Computed values

## LiCa2LuSe4 (Cmmm, no. 65)
r²SCAN+rVV10 results
heat of formation: -2.10 eV per atom

## rocksalt rubidium hydride (Fm-3m, no. 225)
DFT-r2SCAN results
electron band mass: 0.50 m₀

## FeRh3 (P63/mmc, no. 194)
DFT-r2SCAN results
net magnetization: 0.00 Bohr magnetons per atom

## MnV2O4 (Fd-3m, no. 227)
r²SCAN+U results
net magnetization: 0.14 Bohr magnetons per atom
experiment: saturation moment per atom = 0.3 μB (spinel, 4.2 K)

## 4H-germanium, P63/mmc starting geometry
DFT (LDA) results
calculated band gap: 0.00 eV

## Ba3GeO (P63/m, no. 176)
DFT-HSE06 results
calculated minimum direct energy gap: 1.13 eV
mass density: 5.32 g/cm³
experiment: Ba3GeO (Pnma): optical gap = 0.58 eV (at an unstated temperature, by diffuse reflectance, on a polycrystal)

## strontiofluorite (strontium fluoride), -1.6% biaxial strain parallel to (001)
DFT-PBEsol results
cell volume per atom: 15.7 Å3/atom
experiment: unstrained SrF2 (Fm-3m): volume = 15.54 Å³/atom (diffraction)

## rocksalt indium nitride(001) surface (Fm-3m, no. 225), 11.6 Å thick film
r²SCAN+rVV10 results
calculated band gap: 0.00 eV
experiment: bulk InN (wurtzite, P63mc): band gap = 0.7 eV (298 K, approximate)

## Cu6P (P4/mmm, no. 123)
DFT-r2SCAN results
calculated band gap: 0.00 eV

## TlAs (P212121)
DFT-HSE06 results
calculated minimum direct energy gap: 0.53 eV

## B1 niobium carbide
DFT-PBEsol results
modulus of rigidity (Hill average): 206.2 GPa
Hill-averaged Young's modulus: 509.7 GPa
elastic stiffness c11: 681.4 GPa
elastic stiffness c12: 141.6 GPa
elastic stiffness c44: 172.1 GPa
maximum phonon frequency at Γ (simulation cell): 593.4 cm-1
experiment: shear modulus = 188 GPa (B1, 300 K), Young's modulus = 580 GPa, C11 = 620 GPa (rock salt, single crystal), C12 = 200 GPa (rock salt, single crystal), C44 = 150 GPa (rock salt, single crystal)

## TaTiC2 (P4/mmm, no. 123)
DFT-PBEsol results
remark: doubtful
N(E) within ~0.4 eV of E_F: 0.292 states/eV per atom

## Li3LaSb2 (P-3m1, no. 164)
r²SCAN, harmonic results
edge wavenumber ratio ν_high/ν_low for the first gap in the r2SCAN lattice vibration spectrum (1 in the absence of a gap): 1.17
highest r2SCAN phonon frequency: 382 cm-1
r2SCAN-calculated lowest optical vibrational frequency at Γ (minus sign for imaginary modes): 86 cm-1

## cubic SrTiO3 (Pm-3m), +1.5% biaxial strain in the (001) plane, other dimensions held
DFT-PBEsol results
calculated band gap: 1.73 eV
experiment: unstrained SrTiO3 (perovskite, Pm-3m): band gap = 3.1 eV (indirect)

## RbReNCl5 (I4/mmm, no. 139)
r²SCAN+rVV10 results
cell volume per atom: 30.4 Å3/atom

## InScAl2N4 (R-3m, no. 166), using the YScAl2N4 cell parameters
DFT-PBE results
calculated band gap: 1.49 eV